- Rb2MnO3 (space group Cmcm): r²SCAN+U mean electron effective mass 3.90 electron masses
- η-MgZn2 (space group P63/mmc), (10-10) surface: the study of adsorption in HSE06+D4 (starting from r²SCAN's structures) adsorption energy of Cl by HSE06+D4 -1.92 eV, adsorption energy of OH by HSE06+D4 -1.39 eV, adsorption energy of Cl less that of OH by HSE06+D4 -0.53 eV
- Ca<sub>2</sub>SnTe<sub>3</sub> (space group Immm), valence-band holes: r²SCAN with spin–orbit coupling (remark: The undoped crystal's own electrons and holes change the coefficient by 10 μV/K or more up to 10¹⁸ per cm³ at 900 K, and the second set's often at heavier doping and lower temperature too. Those values hang on the gap, and on giving electrons and holes the same relaxation time. r2SCAN usually makes a gap too narrow. HSE06 gives these bands a gap of 1.51 eV) Seebeck coefficient at 300 K (doping 1e+18 per cm³) 581 μV/K, Seebeck coefficient at 300 K (doping 1e+19 per cm³) 385 μV/K, Seebeck coefficient at 300 K (doping 1e+20 per cm³) 208 μV/K, Seebeck coefficient at 300 K (doping 1e+21 per cm³) 38 μV/K
- Sc<sub>5</sub>TaIr<sub>6</sub> (space group Immm): r2SCAN plasma frequency 4.55 eV, rms Fermi velocity 6.48 ×10⁵ m/s, resistivity times mean free path 16.1 ×10⁻¹⁶ Ω m², lowest plasma frequency 2.22 eV, highest plasma frequency 7.15 eV, resistivity times mean free path along best axis 6.85 ×10⁻¹⁶ Ω m²
- (100)-oriented Mo<sub>2</sub>N surface (space group Pmmn), slab thickness = 5.7 Å: PBEsol density of states within about 0.2 eV of the Fermi level 0.585 states/eV per atom
- (10-10)-oriented GdZnIn surface (space group P6<sub>3</sub>/mmc), terminated by half a layer of Gd, with ZnIn beneath: r2SCAN moment within spheres of topmost atoms (Gd) 7.32 μB
- Rb<sub>2</sub>SmErS<sub>4</sub> (space group P2/m): r²SCAN+rVV10 shifted to the HSE06 gap refractive index at 589 nm (perpendicular to the ab plane) 2.18, refractive index at 589 nm (along b) 2.30, refractive index at 589 nm (along a) 2.30
- amorphous Fe<sub>0.73</sub>B<sub>0.27</sub>: r2SCAN (remark: a learned potential made the glass) harmonic heat capacity (500 K) 0.531 J/(g K), harmonic heat capacity (600 K) 0.542 J/(g K)
- amorphous silicon-carbon-nitrogen-hydrogen (29 at.% Si, 34 at.% C, 18 at.% N and 19 at.% H, ρ = 2.584 g/cm³): r²SCAN+rVV10 (remark: a learned potential made the glass) harmonic heat capacity (500 K) 1.14 J/(g K), harmonic heat capacity (600 K) 1.24 J/(g K)
- Zr<sub>2</sub>RuO<sub>6</sub> (space group Pca2<sub>1</sub>): r2SCAN largest atomic moment 0.98 μB, magnetisation 0.00 T, lead of parallel spins over the best other order -49.1 meV per magnetic atom
- Ni<sub>3</sub>Sn (space group Pmmn): the RPA on formation and cohesion (on r²SCAN's orbitals) cohesive energy by the RPA 4.22 eV per atom
- Co<sub>4</sub>Al<sub>11</sub> (space group P-1): r2SCAN states at the Fermi level per eV per atom of its element (Co 3d) 0.65, states at the Fermi level per eV per atom of its element (Al 3p) 0.17
- Nb<sub>2</sub>Se<sub>9</sub> (space group P-1), P<sub>Se</sub>, site multiplicity 2, Wyckoff letter i, coordinates 0.08, 0.84, 0.17: DD-RSH-CAM transition level above valence band (0/-1) 1.03 eV, transition level below conduction band (0/-1) 0.61 eV
- EuSnSbO<sub>6</sub> (space group P312), at T = 600 K: r2SCAN lattice thermal conductivity 4.5 W/(m K), isotopically pure lattice thermal conductivity 4.5 W/(m K), lattice thermal conductivity in 100 nm grains 3.6 W/(m K), lattice thermal diffusivity 1.6 mm²/s, isochoric heat capacity 2.84 MJ/(m³ K), heat capacity weighted anharmonic linewidth percent of frequency 2.2
- Pu<sub>3</sub>Cd (space group P4mm): HSE12s calculated band gap 0.00 eV
- rock-salt CaO (space group Fm-3m): Boltzmann equation in r²SCAN+rVV10 share of the lattice thermal conductivity that is tunnelling between modes at 300 K by the Boltzmann equation in r2SCAN 0.49 %, ratio of the best direction's lattice thermal conductivity to the worst's at 300 K by the Boltzmann equation in r2SCAN 1.00, lattice thermal conductivity in its worst direction at 300 K by the Boltzmann equation in r2SCAN 31.82 W/(m K), mean width of the phonons, as a share of their frequency, at 300 K by the Boltzmann equation in r2SCAN 1.35 %, mean lattice thermal conductivity at 300 K by the Boltzmann equation in r2SCAN 31.82 W/(m K), mean lattice thermal conductivity in r2SCAN with dispersion forces at 300 K in grains of 20 nm 11.07 W/(m K) [experiment: thermal conductivity = 30 W/(m K) (300 K)]